First-principles data

## cubic thallium astatide in Fm-3m, #225
r²SCAN results
lattice constant a: 7.162 Å

## InAlPSb in P-4m2
r²SCAN results
lattice constant a: 4.247 Å
lattice constant c: 12.11 Å
density: 4.481 g/cm³
mean distance to the nearest neighbour: 2.549 Å
mean distance from P to its 4 nearest neighbours: 2.520 Å

## Cs2Ag2TiS4 in P42/mcm
LAK results
lattice constant a: 6.190 Å
lattice constant c: 13.837 Å
experiment: a = 6.024, c = 13.566 Å (153 K, diffraction)

## La4AgGa in P4/mcc, Hf substituting for La, 1 in 16
r²SCAN results
lattice constant a: 7.922 Å
lattice constant c: 5.596 Å
mean distance from the doped site to its 11 nearest neighbours: 3.419 Å
change in volume per atom: -2.286 %

## orthorhombic NaHCl2 in Pnnm, #58, uniaxial strain ε = +4.5% along [010]
HSE results
lattice constant a: 5.788 Å
lattice constant b: 7.261 Å
density: 1.801 g/cm³
mean distance to the nearest neighbour: 1.874 Å
shortest distance from Cl to its first shell of neighbours: 1.550 Å
longest distance from Cl to its first shell of neighbours: 1.550 Å

## WN in P63/mmc
r²SCAN results
lattice constant a: 2.817 Å
lattice constant c: 11.79 Å
density: 16.21 g/cm³
mean distance to the nearest neighbour: 2.188 Å
experiment: WN (phase not stated): density = 15940 kg/m³

## trigonal ordered In0.5Al0.5As0.25Sb0.75 in P3m1, #156
r²SCAN results
lattice constant a: 4.408 Å
lattice constant c: 14.52 Å
density: 4.920 g/cm³
mean distance to the nearest neighbour: 2.641 Å

## monoclinic Al5Ti in C2/m, #12, In_Al defect (site 1 of 3), 1 of 30 replaced
r²SCAN results
lattice constant a: 5.041 Å
lattice constant b: 8.539 Å
lattice constant c: 4.855 Å
mean distance from the doped site to its 12 nearest neighbours: 2.899 Å
change in volume per atom: 1.424 %

## Ti2SnSe6 in P-31m, at 0.5 GPa
r2SCAN+D3(BJ) results
lattice constant a: 6.343 Å
lattice constant c: 5.972 Å
density: 5.493 g/cm³
mean distance to the nearest neighbour: 2.582 Å
shortest distance from Se to its first shell of neighbours: 2.568 Å
longest distance from Se to its first shell of neighbours: 2.690 Å

## scheelite SrWO4 in I41/a
HSE results
lattice constant a: 5.447 Å
lattice constant c: 11.99 Å
experiment: a = 5.416, c = 11.95 Å (scheelite)

## Ge13Si3 in R3m, Al substituting for Ge (site 9 of 13), 1 in 39
r²SCAN results
lattice constant a: 3.981 Å
lattice constant c: 77.92 Å
mean distance from the doped site to its 4 nearest neighbours: 2.449 Å
change in volume per atom: 0.190 %

## orthorhombic In8N3As5 in Pmm2, #25
r²SCAN results
lattice constant a: 4.006 Å
lattice constant b: 16.22 Å
lattice constant c: 5.639 Å

## RaGa2Br6 in R3
r2SCAN+D3(BJ) results
lattice constant a: 7.189 Å
lattice constant c: 22.30 Å
density: 4.216 g/cm³
mean distance to the nearest neighbour: 2.499 Å

## orthorhombic In3PtLaMg in Pmma, #51, (001) biaxial strain, ε = -4.5%
r²SCAN results
lattice constant a: 7.986 Å
lattice constant b: 4.202 Å
lattice constant c: 7.891 Å
density: 8.816 g/cm³
mean distance to the nearest neighbour: 2.780 Å
shortest distance from Mg to its first shell of neighbours: 2.578 Å

## hexagonal NaICl2 in P63/mmc, #194
HSE results
lattice constant a: 4.441 Å
lattice constant c: 15.48 Å
density: 2.772 g/cm³
mean distance to the nearest neighbour: 2.634 Å

## HfNb3C4 in Cmmm, Ta substituting for Nb (site 1 of 2), 1 in 12
r²SCAN results
lattice constant a: 6.394 Å
lattice constant b: 9.030 Å
lattice constant c: 3.191 Å
mean distance from the doped site to its 6 nearest neighbours: 2.225 Å
change in volume per atom: -0.072 %